| crystal | space group | case | method | remark | result | observed |
|---|---|---|---|---|---|---|
| monoclinic ZrO2 | - | migration of the vanadium interstitial, charge state +2, unpaired electrons: 3 | r2SCAN meta-GGA | this method missed its lab check | migration barrier along [1 0 1] 2.31 eV | - |
| ordered PtS1.5Se0.5 | No. 6 | neutral vacancy on the sulfur sublattice (site 2 of 3), 24-atom cell | DFT-LDA | - | calculated ε(lowest unoccupied) − ε(highest occupied) 0.097 eV | - |
| SrSn2Te3 | P-3m1 | - | DFT-LDA | - | harmonic average of the effective mass of holes over crystal directions 0.132 mₑ; shear modulus (VRH average) 27.10 GPa; E_VRH 68.14 GPa; elastic stiffness constant C11 80.02 GPa; elastic stiffness constant C12 20.96 GPa | - |
| CsCdAsSe3 | P21/c | Ge on As's site, in the growth that favours it most | r²SCAN+rVV10 with HSE06 band edges | - | formation energy at the VBM for charge state +1 0.18 eV; formation energy at the VBM for charge state 0 0.76 eV; formation energy at the VBM for charge state -1 2.11 eV | - |
| Sr2AgAu7 | No. 115 | - | r2SCAN meta-GGA | - | ħω_p (intraband, unscreened) 4.43 eV; minimum Drude plasma frequency over polarization directions 4.26 eV; lowest plasmon energy 7.18 eV; Q_LSP (−ε′/ε″) at 633 nm 0.50; solar energy absorption of an opaque layer 38 %; daylight transmission at 10 nm thickness 44 % | - |
| Na2AgBiBr6 | No. 146 | - | r²SCAN shifted to the HSE06 gap + SOC | - | refractive index in the long-wavelength limit 2.14; ion-clamped dielectric constant 4.57; refractive index at 589 nm 2.33; birefringence Δn at long wavelengths 0.022; birefringence at 589 nm 0.038; reciprocal dispersive power 5.3 | - |
| AlTe | No. 12 | at 600 K | r²SCAN+rVV10 | - | κL,a 0.96 W/m-K; LTC along the b-axis 5.4 W/m-K; κL along c 1.2 W/m-K | - |
| Cu2Ag3 | C2/m | - | rVV10 | doubtful: it includes the strain energy of another functional's geometry | heat of formation 0.1 eV atom⁻¹ | - |
| LiBaAs | P-6m2 | - | r²SCAN+rVV10 | - | EFG tensor eigenvalue Vzz for Li 0.38 ×10²¹ V/m²; quadrupole asymmetry parameter for lithium 0.00; absolute value of the nuclear quadrupole coupling constant of lithium 0.367 MHz; position of the highest-frequency peak in the lithium NQR spectrum 0.183 MHz; EFG tensor eigenvalue Vzz for Ba -10.0 ×10²¹ V/m²; quadrupole asymmetry parameter for barium 0.00 | - |
| ordered InSbTe2.5Se0.5 | No. 6 | - | HSE06+D3(BJ) | - | mixing energy relative to InSbTe3 and InSbSe3 in the R3m structure -3.156 meV atom⁻¹ | - |
| Pd9Pt2Ag | No. 123 | - | r²SCAN + SOC | - | total spin magnetisation (μ₀M_spin) 0.24 T | - |
| Ni2ZnIn2 | Immm | - | r2SCAN meta-GGA | - | ε1 at 633 nm -0.47; imaginary dielectric function ε2(633 nm) 16 | - |
| Ba3CuGa2 | No. 15 | - | r2SCAN meta-GGA | - | barium 5p occupation number per atom 6.0; centroid of the occupied Ba 5p PDOS (EF = 0) -14.28 eV; copper 3d occupation number per atom 9.8; centroid of the occupied Cu 3d PDOS (EF = 0) -2.96 eV; gallium 4s occupation number per atom 1.4; centroid of the occupied Ga 4s PDOS (EF = 0) -6.07 eV | - |
| InP(110)/ZnSe(110) | - | - | HSE06 hybrid DFT | - | valence band offset Ev(film) − Ev(substrate) 0.63 eV | - |
| MgHfN2 | No. 62 | - | r2SCAN meta-GGA | - | calculated smallest direct gap 2.05 eV; calculated E_gap with SO coupling 1.98 eV | - |
| MnGa2Se4 | No. 121 | - | r2SCAN meta-GGA | - | net magnetization 0.0 μ_B/atom | - |
| AuCu3-type YTl3 | - | - | DFT (PBEsol) | - | V/N 26 A^3/atom | volume 25.71 Å³/atom (diffraction) |
| ordered Cs0.5Rb0.5NaSe0.5S0.5 | No. 44 | - | DFT (PBEsol) | - | calculated band-gap energy 2.2 eV | - |
| Pt(001)–thortveitite-structured Y2Si2O7(110) interface | - | - | r²SCAN+rVV10 | this method failed a lab check: a work of adhesion's change between two substrates | separation work 1.17 J/m2; adhesion energy Wad (capped at twice the metal's surface energy) 1.17 J/m2; contact angle (CA) 122 deg | - |
| ZnInGaSe3S | P1 | holes | HSE06 + SOC | - | highest power factor normalised by the relaxation time at 300 K with a Seebeck coefficient of magnitude no less than 100 microvolts per K 10 ×10¹⁰ W/(m K² s) | - |
| ordered Sn0.125Ge0.125Si0.75 | No. 8 | - | HSE06 hybrid DFT | - | V/N 22 A^3/atom | - |
| (010) C16H14N2O4Pb surface | No. 15 | 2 H termination above 2 H and C2N2, from the bulk band edges | HSE06 hybrid DFT | - | surface electron affinity (EA) 2.6 eV | - |
| Sr2BiI | No. 74 | - | WC | doubtful: it includes the strain energy of another functional's geometry | heat of formation -1.5 eV atom⁻¹ | - |
| Li2CaNpS4 | I-4m2 | - | r2SCAN meta-GGA | - | splitting between the top valence band and the next same-spin band 0.11 eV | - |